Calculated properties

SiN2 in No. 205 | r²SCAN | strongest Raman line 1019 cm-1 | strongest Raman line percent of area 63 | strongest Raman line efficiency 160 ×10⁻⁹ per cm per sr | total Raman efficiency 250 ×10⁻⁹ per cm per sr | mean electronic permittivity 5.20
TiAs (titanium arsenide) in No. 187, (0001)-plane biaxial strain: -1% | WC | net moment 0.37 μB/atom
GeCrTe3 in No. 148 | TM | net moment 0.60 μB/atom; vs experiment: net moment = 0.6 μB/atom (roughly, at 2 K, by SQUID magnetometry, on a single crystal)
NiCuGa4 intermetallic in No. 140 | r²SCAN | energy of formation -0.16 eV/atom
Sc4Pd3Al in P4/mmm | r²SCAN | interband ε2 (3 eV) 6.6 | interband ε2 (5 eV) 12
Ag4Al7 intermetallic in No. 12, (001) slab, 13.1-Å-thick slab | GGA-PBEsol | work function 4.31 eV
VCu2 intermetallic in No. 191 | r²SCAN | quadrupole coupling size (Cu) 8.74 MHz | highest NQR line (Cu) 4.37 MHz
Cu2HgSiS2Se2 in C2 | LDA | calculated gap between filled and empty levels 0.127 eV
silver mercury chloride (Ag2HgCl4) in No. 121 | r²SCAN+rVV10 | nearest neighbours (Hg–Cl) 2.52 Å | nearest neighbours (Ag–Cl) 2.57 Å
Ag3Br3Cl2 in No. 8 | HSE06 | calculated least direct gap 0.25 eV | calculated band gap with spin-orbit coupling 0.16 eV | calculated least direct gap with spin-orbit coupling 0.23 eV
VS2 (vanadium disulfide) in No. 164 | r²SCAN+D3(BJ) | density of states within about 0.4 eV of the Fermi level 0.612 states/eV per atom
YPd4Al8 intermetallic in No. 139 | r²SCAN | width of hyperbolic range 0.00 eV | mean interband ε2 from 800 to 2500 nm 33
Zn4P6ON12 in I-43m | r²SCAN | field gradient Vzz (O) 0.00 ×10²¹ V/m² | field gradient Vzz (N) -5.89 ×10²¹ V/m² | field gradient's asymmetry (N) 0.70 | quadrupole coupling size (N) 2.91 MHz | highest NQR line (N) 2.69 MHz
nickel copper phosphide (Ni3Cu2P8) in No. 2 | r²SCAN | density 4.33 g/cm³ | energy above competing phases 170 meV/atom | cohesive energy 3.93 eV/atom
silver copper sulfide (Ag3CuS2) in No. 88 | r²SCAN+D4 | onset of strong absorption (10 per μm) 2.082 eV | reflectance at 589 nm 34.58 % | refractive index at 589 nm 3.781 | extinction coefficient at 589 nm 0.512 | refractive index at 193 nm 1.744 | extinction coefficient at 193 nm 1.702
lanthanum nickel sulfide (La2NiS) in No. 63, (001) slab, 8.2-Å-thick slab | HISS (remark: doubtful: it includes the strain energy of another functional's geometry) | surface energy 1.03 J/m2